Computed values

a Pourbaix diagram (r²SCAN, with tabulated energies of ions and oxides) gives Li2PtSi in F-43m (pH: 7) an energy above the Pourbaix hull at pH = 7 and E = 0 V of 1.80 eV atom⁻¹, a dissolved plus gaseous atom fraction on an O- and H-free basis (pH = 7, E = 0 V) of 75 % and a volume ratio of oxygen-containing solid products to the parent phase at pH 7 and 0 V of 0.0.

r²SCAN predicts that Na2Pt in P6/mmm has a formation energy per atom of -0.18 eV atom⁻¹.